DFT results

When orthorhombic CeIr2B2 in Fddd is calculated with r²SCAN, the ΔE_hull is 0.0 meV per atom, the cohesive energy per atom is 6.95 eV per atom, the D(EF) is 0.53 per eV per atom, the bare Sommerfeld coefficient is 6.25 mJ/(mol K²), the mass per unit volume is 12.05 g cm⁻³ and the E_form (SOC) is -0.816 eV per atom. In experiments on it, the Sommerfeld coefficient is 73 mJ/(mol K²) (in the ferromagnetic state, from 0.4 to 4.5 K, from the specific heat, on a polycrystal). We ran r²SCAN on tetragonal Ti2VRu in P4/mmm and found that its ΔE_hull is 0.0 meV per atom, its cohesive energy per atom is 5.54 eV per atom, its D(EF) is 0.70 per eV per atom, its bare Sommerfeld coefficient is 6.64 mJ/(mol K²) and its mass per unit volume is 6.77 g cm⁻³. When orthorhombic Ca5Pd2Ag2 in Cmce is calculated with r²SCAN, the ΔE_hull is 46 meV per atom, the cohesive energy per atom is 3.14 eV per atom, the D(EF) is 0.54 per eV per atom, the bare Sommerfeld coefficient is 11.52 mJ/(mol K²) and the mass per unit volume is 4.42 g cm⁻³. When monoclinic CuMnTe4 in P2/m is calculated with r2SCAN+rVV10, the ΔE_hull is 38 meV per atom, the cohesive energy per atom is 3.13 eV per atom, the D(EF) is 0.48 per eV per atom, the bare Sommerfeld coefficient is 6.72 mJ/(mol K²), the mass per unit volume is 6.67 g cm⁻³ and the E_form (SOC) is -0.193 eV per atom. When orthorhombic Sr2CuN in Cmcm is calculated with r²SCAN, the ΔE_hull is 165 meV per atom, the cohesive energy per atom is 3.42 eV per atom, the D(EF) is 0.11 per eV per atom, the bare Sommerfeld coefficient is 1.00 mJ/(mol K²) and the mass per unit volume is 4.54 g cm⁻³. When tetragonal Ti8PtCu3 in P4/mmm is calculated with r²SCAN, the ΔE_hull is 52 meV per atom, the cohesive energy per atom is 4.83 eV per atom, the D(EF) is 0.42 per eV per atom, the bare Sommerfeld coefficient is 11.9 mJ/(mol K²), the mass per unit volume is 6.91 g cm⁻³ and the E_form (SOC) is -0.259 eV per atom. We ran r²SCAN on monoclinic PdIn3Sn in C2/m and found that its ΔE_hull is 113 meV per atom, its cohesive energy per atom is 3.10 eV per atom, its D(EF) is 0.40 per eV per atom, its bare Sommerfeld coefficient is 4.70 mJ/(mol K²), its mass per unit volume is 7.77 g cm⁻³ and its E_form (SOC) is -0.191 eV per atom. When tetragonal Sc2MgZn in P4/mmm is calculated with r²SCAN, the ΔE_hull is 11 meV per atom, the cohesive energy per atom is 3.03 eV per atom, the D(EF) is 0.99 per eV per atom, the bare Sommerfeld coefficient is 9.32 mJ/(mol K²) and the mass per unit volume is 3.56 g cm⁻³. We ran r²SCAN on cubic Li15Si4 in I-43d and found that its ΔE_hull is 1 meV per atom, its cohesive energy per atom is 2.48 eV per atom, its D(EF) is 0.33 per eV per atom, its bare Sommerfeld coefficient is 14.8 mJ/(mol K²) and its mass per unit volume is 1.20 g cm⁻³. Experiment gives it a density of 1.179 g/cm³. We ran r²SCAN on tetragonal Ho4NiB14 in P4/mnc and found that its ΔE_hull is 0.0 meV per atom, its D(EF) is 0.12 per eV per atom, its bare Sommerfeld coefficient is 5.5 mJ/(mol K²) and its mass per unit volume is 7.49 g cm⁻³. When tetragonal YCu2Sb2O4S2 in I4/mmm is calculated with r2SCAN+rVV10, the ΔE_hull is 31 meV per atom, the cohesive energy per atom is 4.84 eV per atom, the D(EF) is 0.23 per eV per atom, the bare Sommerfeld coefficient is 6.1 mJ/(mol K²), the mass per unit volume is 5.94 g cm⁻³ and the E_form (SOC) is -1.580 eV per atom. We ran r²SCAN on orthorhombic Co2SbAs in Pmmn and found that its ΔE_hull is 64 meV per atom, its cohesive energy per atom is 3.81 eV per atom, its D(EF) is 0.50 per eV per atom, its bare Sommerfeld coefficient is 4.72 mJ/(mol K²), its mass per unit volume is 8.67 g cm⁻³ and its E_form (SOC) is -0.094 eV per atom. We ran r²SCAN on orthorhombic YCuSi2 in Cmcm and found that its ΔE_hull is 38 meV per atom, its cohesive energy per atom is 4.96 eV per atom, its D(EF) is 0.20 per eV per atom, its bare Sommerfeld coefficient is 1.88 mJ/(mol K²) and its mass per unit volume is 5.15 g cm⁻³. We ran r²SCAN on orthorhombic HfRh2Sn2 in Pmmn and found that its ΔE_hull is 21 meV per atom, its cohesive energy per atom is 5.45 eV per atom, its D(EF) is 0.41 per eV per atom, its bare Sommerfeld coefficient is 4.90 mJ/(mol K²), its mass per unit volume is 10.65 g cm⁻³ and its E_form (SOC) is -0.690 eV per atom. When monoclinic Ba5Ag in C2/m is calculated with r²SCAN, the ΔE_hull is 16 meV per atom, the cohesive energy per atom is 2.25 eV per atom, the D(EF) is 0.85 per eV per atom, the bare Sommerfeld coefficient is 12.06 mJ/(mol K²) and the mass per unit volume is 3.97 g cm⁻³. We ran r²SCAN on monoclinic CuCoSe4 in P2/m and found that its ΔE_hull is 13 meV per atom, its cohesive energy per atom is 3.35 eV per atom, its D(EF) is 0.16 per eV per atom, its bare Sommerfeld coefficient is 2.22 mJ/(mol K²) and its mass per unit volume is 6.24 g cm⁻³. When Zr4InC2Bi in P-6m2 is calculated with r²SCAN, the ΔE_hull is 17 meV per atom, the cohesive energy per atom is 6.12 eV per atom, the D(EF) is 0.27 per eV per atom, the bare Sommerfeld coefficient is 5.04 mJ/(mol K²), the mass per unit volume is 7.96 g cm⁻³ and the E_form (SOC) is -0.783 eV per atom. When Ba3Ta2O7 in Cmmm is calculated with r2SCAN+rVV10, the ΔE_hull is 78 meV per atom, the cohesive energy per atom is 6.72 eV per atom, the D(EF) is 0.38 per eV per atom, the bare Sommerfeld coefficient is 10.9 mJ/(mol K²), the mass per unit volume is 6.70 g cm⁻³ and the E_form (SOC) is -3.107 eV per atom. We ran r²SCAN on orthorhombic CaRhO3 in Cmcm and found that its ΔE_hull is 0.0 meV per atom, its cohesive energy per atom is 5.13 eV per atom, its D(EF) is 0.29 per eV per atom, its bare Sommerfeld coefficient is 3.45 mJ/(mol K²) and its mass per unit volume is 5.72 g cm⁻³. We ran r²SCAN on Ti4AlSn in C2/m and found that its ΔE_hull is 69 meV per atom, its cohesive energy per atom is 4.57 eV per atom, its D(EF) is 0.56 per eV per atom, its bare Sommerfeld coefficient is 7.98 mJ/(mol K²), its mass per unit volume is 5.35 g cm⁻³ and its E_form (SOC) is -0.308 eV per atom. When monoclinic Sc2Pt2InGa3 in Cm is calculated with r²SCAN, the ΔE_hull is 27 meV per atom, the cohesive energy per atom is 4.68 eV per atom, the D(EF) is 0.35 per eV per atom, the bare Sommerfeld coefficient is 6.64 mJ/(mol K²), the mass per unit volume is 9.38 g cm⁻³ and the E_form (SOC) is -0.886 eV per atom. When Ag2GeP2 in I-42d is calculated with r²SCAN, the ΔE_hull is 36 meV per atom, the cohesive energy per atom is 3.29 eV per atom, the D(EF) is 0.005 per eV per atom, the bare Sommerfeld coefficient is 0.065 mJ/(mol K²) and the mass per unit volume is 6.05 g cm⁻³. When Ag4GeTe4 in Cmcm is calculated with r2SCAN+rVV10, the ΔE_hull is 57 meV per atom, the cohesive energy per atom is 2.99 eV per atom, the D(EF) is 0.05 per eV per atom, the bare Sommerfeld coefficient is 1.17 mJ/(mol K²), the mass per unit volume is 6.62 g cm⁻³ and the E_form (SOC) is -0.009 eV per atom. When Ti5B2Se in I4/mcm is calculated with r²SCAN, the ΔE_hull is 28 meV per atom, the cohesive energy per atom is 5.56 eV per atom, the D(EF) is 0.70 per eV per atom, the bare Sommerfeld coefficient is 13.20 mJ/(mol K²) and the mass per unit volume is 5.32 g cm⁻³. When tetragonal Mn2CoGaC in P4/mmm is calculated with r²SCAN, the ΔE_hull is 138 meV per atom, the cohesive energy per atom is 4.41 eV per atom, the D(EF) is 0.44 per eV per atom, the bare Sommerfeld coefficient is 5.20 mJ/(mol K²) and the mass per unit volume is 7.06 g cm⁻³. We ran r²SCAN on orthorhombic Zr5Sb3 in Pnma and found that its ΔE_hull is 12 meV per atom, its cohesive energy per atom is 5.29 eV per atom, its D(EF) is 0.58 per eV per atom, its bare Sommerfeld coefficient is 10.88 mJ/(mol K²), its mass per unit volume is 7.48 g cm⁻³ and its E_form (SOC) is -0.779 eV per atom. Experimentally, Zr5Sb3 (P63/mcm) has a Sommerfeld coefficient of 24.08 mJ/(mol K²) (down to 0.4 K, from the heat capacity, on a polycrystal). We ran r²SCAN on HfPt2Ag in P4/mmm and found that its ΔE_hull is 61 meV per atom, its cohesive energy per atom is 5.97 eV per atom, its D(EF) is 0.25 per eV per atom, its bare Sommerfeld coefficient is 2.36 mJ/(mol K²), its mass per unit volume is 16.56 g cm⁻³ and its E_form (SOC) is -0.797 eV per atom. When orthorhombic PtAuGa2 in Pmc21 is calculated with r²SCAN, the ΔE_hull is 0.0 meV per atom, the cohesive energy per atom is 4.18 eV per atom, the D(EF) is 0.29 per eV per atom, the bare Sommerfeld coefficient is 2.72 mJ/(mol K²), the mass per unit volume is 13.19 g cm⁻³ and the E_form (SOC) is -0.474 eV per atom. When MnCoGe in P-62m is calculated with r²SCAN, the ΔE_hull is 83 meV per atom, the cohesive energy per atom is 4.10 eV per atom, the D(EF) is 0.43 per eV per atom, the bare Sommerfeld coefficient is 3.06 mJ/(mol K²) and the mass per unit volume is 8.15 g cm⁻³. We ran r²SCAN on tetragonal RuRh5Pd2 in I4/mmm and found that its ΔE_hull is 45 meV per atom, its cohesive energy per atom is 5.17 eV per atom, its D(EF) is 1.24 per eV per atom, its bare Sommerfeld coefficient is 23.44 mJ/(mol K²) and its mass per unit volume is 12.29 g cm⁻³. When orthorhombic Ni14CuAs in Amm2 is calculated with r²SCAN, the ΔE_hull is 55 meV per atom, the cohesive energy per atom is 4.49 eV per atom, the D(EF) is 1.10 per eV per atom, the bare Sommerfeld coefficient is 41.6 mJ/(mol K²) and the mass per unit volume is 9.25 g cm⁻³. When Ti4V3Fe5 in Amm2 is calculated with r²SCAN, the ΔE_hull is 41 meV per atom, the cohesive energy per atom is 4.81 eV per atom, the D(EF) is 0.73 per eV per atom, the bare Sommerfeld coefficient is 20.6 mJ/(mol K²) and the mass per unit volume is 6.37 g cm⁻³.